| Formula | Symmetry | Case | Method | Remark | Result | measured |
|---|---|---|---|---|---|---|
| indium tantalum oxide (InTaO<sub>4</sub>) | Cmmm | biaxial ε<sub>∥</sub> = +3%, (001) plane | r2SCAN | - | average volume per atom 13 Å³ per atom | unstrained InTaO4 (P2/c): volume = 11.98 Å³/atom (diffraction) |
| intermetallic Sr<sub>5</sub>Al<sub>5</sub>Bi | P-6m2 | - | r2SCAN | - | density of states at the Fermi energy 0.093 per eV per atom | - |
| BaAgInSn2 | I-4m2 | - | r2SCAN | - | mean Bader charge on barium atoms 1.30 e; mean Bader charge on silver atoms -0.38 e; mean Bader charge on indium atoms 0.03 e; mean Bader charge on tin atoms -0.47 e | - |
| LaCoGe3 | I4mm | - | rVV10 | - | average volume per atom 20 Å³ per atom | volume = 18.67 Å³/atom (diffraction) |
| lanthanum scandium neptunium oxide (LaScNpO<sub>6</sub>) | P-31c | - | r2SCAN | - | electron density-of-states effective mass 21 m₀; N<sub>C</sub> (300 K) 2.4e+21 cm⁻³; energy distance to the next-lowest conduction band with the same spin orientation 0.00 eV; energy separation to the opposite-spin conduction band minimum 0.08 eV; effective hole mass for density of states calculations 24 m₀; N<sub>V</sub> (300 K) 2.9e+21 cm⁻³ | - |
| Sr2MgZn3Ga4 | P-4m2 | - | r2SCAN | - | V<sub>zz</sub>(Sr) 2.85 ×10²¹ V/m²; Sr-site field-gradient asymmetry parameter 0.36; size of the Sr NMR quadrupolar coupling C<sub>Q</sub> 21.0 MHz; frequency of the uppermost Sr NQR line 3.46 MHz; V<sub>zz</sub>(Mg) -0.61 ×10²¹ V/m²; Mg-site field-gradient asymmetry parameter 0.00 | - |
| lanthanum copper fluoride (LaCuF<sub>6</sub>) | R-3m | - | r2SCAN | - | spacing between the uppermost valence band and the next one of like spin 0.00 eV | - |
| YCu2O4 | I41/a | (101) surface, ending in O over YO | r2SCAN | - | vacuum work function 4.6 eV | - |
| yttrium palladium phosphide (YPdP) | Pnma | - | r2SCAN | - | elastic tensor component C<sub>11</sub> 163 GPa; elastic tensor component C<sub>12</sub> 82.6 GPa; elastic tensor component C<sub>13</sub> 75.8 GPa; elastic tensor component C<sub>22</sub> 216 GPa; elastic tensor component C<sub>23</sub> 102 GPa; elastic tensor component C<sub>33</sub> 223 GPa | - |
| silver tin bismuth telluride (Ag<sub>2</sub>SnBiTe<sub>4</sub>) | P2/m | - | WC | - | calculated E<sub>g</sub> 0.0 eV | - |
| NiSc6S4 | Cmcm | - | r2SCAN | - | mean Bader charge on nickel atoms -2.52 e; mean Bader charge on scandium atoms 1.50 e; mean Bader charge on sulfur atoms -1.62 e | - |
| Zr3ZnN | Cmcm | - | r2SCAN | - | electrical resistivity at 300 K 57 μΩ cm | - |
| tongbaite (Cr<sub>3</sub>C<sub>2</sub>) | - | treated as non-magnetic | r2SCAN | - | compression modulus 340 GPa | Cr3C2 (Pnma): bulk modulus = 319 GPa (polycrystal, ultrasonic interferometry) |
| intermetallic V<sub>6</sub>Zn | R-3 | - | r2SCAN | - | mean Bader charge on vanadium atoms 0.13 e; mean Bader charge on zinc atoms -0.75 e | - |
| Rb<sub>2</sub>Sn(PO<sub>4</sub>)<sub>2</sub> | P-3 | - | r2SCAN | - | elastic tensor component C<sub>15</sub> 0.5 GPa | - |
| BaTiSi<sub>3</sub>O<sub>9</sub> | P-6c2 | - | r2SCAN | signs depend on the cell's orientation | piezoelectric matrix element e<sub>22</sub> (stress-charge form) 0.01 C m⁻² | - |